Simulation summary

r2SCAN meta-GGA predicts that RhSn2 (space group I4/mcm) (+2% biaxial strain in the (001) plane, other dimensions held) has a D(E) averaged from about 0.2 eV below to about 0.2 eV above EF of 0.379 states/eV per atom and a mean in-plane stress σ∥ (positive = tensile) of 5.194 GPa. r2SCAN meta-GGA gives Sr2Cu3Ga2 (space group C2/m) a hyperbolic window width of 0.00 eV and a mean imaginary part of the interband dielectric function from 800 to 2500 nm of 36. r²SCAN+U+rVV10 predicts that C4H12N2O6V2 (space group P21/c) has an electric field gradient Vzz at N of -2.71 ×10²¹ V/m², a ηQ(N) of 0.66, a magnitude of CQ(N) of 1.34 MHz, a max. NQR freq. (N) of 1.23 MHz, an electric field gradient Vzz at V of -3.72 ×10²¹ V/m² and a ηQ(V) of 0.42. r2SCAN meta-GGA gives RbCs2NbO4 (space group I-42m) a C13 of 25.39 GPa, a C33 of 45.98 GPa, a C44 of 3.16 GPa, a Poisson's ratio (Hill) of 0.415, a polycrystalline P-wave velocity of 3.004 km s⁻¹ and a speed of sound (shear waves, polycrystal) of 1.144 km s⁻¹. vdW-DF gives Sr3Sc2Cu2O5Se2 (space group I4/mmm) a calculated largest gap near EF of 1.825 eV and a calculated energy gap between occupied and unoccupied states of 1.825 eV. In experiments on it, the band gap is 2.9 eV. r2SCAN meta-GGA gives ZrAl2Ge (space group I4/mmm) a volume of 17.3 Å³ per atom. r²SCAN+U+rVV10 predicts that SrCoI4 (space group I41/amd) has an E_f of -1.05 eV atom⁻¹. r²SCAN with HSE06 band edges gives a zirconium vacancy in orthorhombic CaZrO3 a trap level Et − Ev (-3/-4) of 1.80 eV and a trap depth Ec − Et (-3/-4) of 3.84 eV. BEEF-vdW predicts that wurtz-kesterite Cu2ZnSiS4 ((001) plane strained biaxially by +0.75%) has a calculated bandgap of 1.80 eV. In experiments on unstrained Cu2ZnSiS4 (orthorhombic, wurtzite-derived, Pmn21), the band gap is 3.25 eV. r²SCAN+rVV10 predicts that 1L BiOI/W(100) (remark: the sheet didn't stay whole) has a Wad (unrelaxed) of 1.118 J/m2, a vertical separation dz at the interface of 2.543 Å, a contact work function of 4.223 eV and a shift of the vacuum level caused by the 2D overlayer of -0.106 eV. r2SCAN meta-GGA predicts that the (11-21) surface of Li8Sb (space group P-3m1) has a surface formation energy of 0.60 J/m2. HSE06 with spin–orbit coupling gives electrons in Mg2SeS (space group P-4m2) a (S²σ/τ)_max at T = 300 K subject to abs(S) ≥ 100 μV/K of 2.1 ×10¹⁰ W/(m K² s), a (S²σ/τ)_max at T = 600 K subject to abs(S) ≥ 100 μV/K of 5.8 ×10¹⁰ W/(m K² s) and a (S²σ/τ)_max at T = 900 K subject to abs(S) ≥ 100 μV/K of 13 ×10¹⁰ W/(m K² s). vdW-DF-C09 gives the (010) surface of Au2Ag7Ga2 (space group C2/m) (4.0 Å thick layer) a calculated bandgap of 0.00 eV. r2SCAN meta-GGA predicts that KBOF2 (space group P21/c) has an E_hull of 0.0 meV per atom, a cohesion energy of 5.32 eV atom⁻¹ and a density ρ of 2.61 g/cm³. In the lab, KBOF2 (phase not stated) shows a density of 2.861 g/cm³ (X-ray). r²SCAN shifted to the HSE06 gap predicts that Cu3PuSe3 (space group R-3) has a real part of the refractive index at 589 nm with the electric field perpendicular to c of 3.55 and a nc(589 nm) of 3.72. r²SCAN+U+rVV10 predicts that CrRe2O8 (space group C2/m) has an E_f of -1.83 eV atom⁻¹. r²SCAN+rVV10 gives the (011) surface of Ba3Al2As4 (space group Pnma) (Ba termination above As, from the bulk band edges) a VBM depth below vacuum of 3.79 eV. PET-MAD-S 1.6 (machine-learned potential) predicts that InGaSTe (space group Pmn21) (remark: doubtful: it relaxed to a cell whose proportions differ from the given one's by over 8%) has a bulk modulus B0 of 20 GPa. HSE06 hybrid DFT predicts that a neutral platinum vacancy (site 3 of 7) in Pt11In5 (space group P2/m) (32-atom supercell) has a D(E) averaged from about 0.4 eV below to about 0.4 eV above EF of 0.315 states/eV per atom. r²SCAN+rVV10 predicts that Fm-3m Ni(100) on Fm-3m MgS(100) has a shortest distance across the interface of 2.24 Å and an interface dipole of 2.25 eV. r2SCAN meta-GGA gives Y5IrAu2 (space group Pbam) a volume of 25.3 Å³ per atom. r2SCAN meta-GGA gives the (111) surface of SrCa5O6 (space group C2/m) (Ca2O2 termination above Ca2O2, from the bulk band edges) a VBM depth below vacuum of 4.50 eV. r2SCAN meta-GGA gives Sr3Ga3N5 (space group P-1) a √⟨u²⟩ per Cartesian component for Sr at 0 K of 0.042 Å, a √⟨u²⟩ per Cartesian component for Ga at 0 K of 0.037 Å and a √⟨u²⟩ per Cartesian component for N at 0 K of 0.058 Å. r²SCAN+rVV10 gives LiH2PO2 (space group C2/m) a density ρ of 1.64 g/cm³. r²SCAN with HSE06 band edges predicts that a zinc antisite on the calcium site in petedunnite (CaZnSi2O6) (space group C2/c) (optimal growth conditions for forming the defect) has a formation energy at the VBM for charge state 0 of 0.44 eV, a formation energy at the VBM for charge state -1 of 6.07 eV and a formation energy at the VBM for charge state -2 of 11.87 eV. r²SCAN with spin–orbit coupling predicts that ordered Ba0.25Ca0.75Te (space group P63/mmc) has a valence-band spin splitting of 0.00 meV, a linear-in-k valence-band spin-splitting parameter of 0.00 eV Å, a SOC-induced conduction-band spin splitting of 0.00 meV and a CB spin-splitting coefficient α of 0.00 eV Å. r2SCAN meta-GGA gives Li4OsH6 (space group R-3c) a shortest Os–H distance of 1.72 Å and a shortest Li–H distance of 2.07 Å. r²SCAN shifted to the HSE06 gap gives CdAl4O7 (space group C2/c) an absorption threshold for vertical transitions at α = 1 μm⁻¹ of 5.35 eV, a calculated excess of the optical onset over the energy gap of 0.44 eV, an absorption threshold for vertical transitions at α = 10 μm⁻¹ of 6.57 eV, an α_dir(589 nm) of 0.00 per μm and an ideal solar cell efficiency for a 0.5 μm thick absorber with direct absorption only of 0.0 %. r²SCAN+rVV10 predicts that Cs2Mg2Po3 (space group C2/m) has an E_hull of 45 meV per atom, a cohesion energy of 2.78 eV atom⁻¹, a density ρ of 5.24 g/cm³ and a formation enthalpy with spin-orbit coupling of -0.905 eV atom⁻¹. r2SCAN meta-GGA predicts that MgAl2GeO6 (space group P21/c) has a bulk modulus B0 of 167 GPa. r²SCAN+rVV10 predicts that C32H22CuF2N6S4 (space group C2/m) has a valence band edge splitting ΔEv between spin channels of 0.16 eV and an opposite-spin conduction band edge above the CBM of 0.54 eV. HSE06 hybrid DFT gives the neutral rhodium self-interstitial in half-Heusler HfRhAs (space group F-43m) (24-atom supercell) (remark: doubtful: the moment doesn't fit the electron count, so bands are partly filled on this k-mesh) a calculated largest gap near EF of 0.528 eV, a calculated energy gap between occupied and unoccupied states of 0.000 eV, a total spin moment per cell of 1.25 Bohr magnetons and a largest atomic spin magnetic moment of 0.689 Bohr magnetons.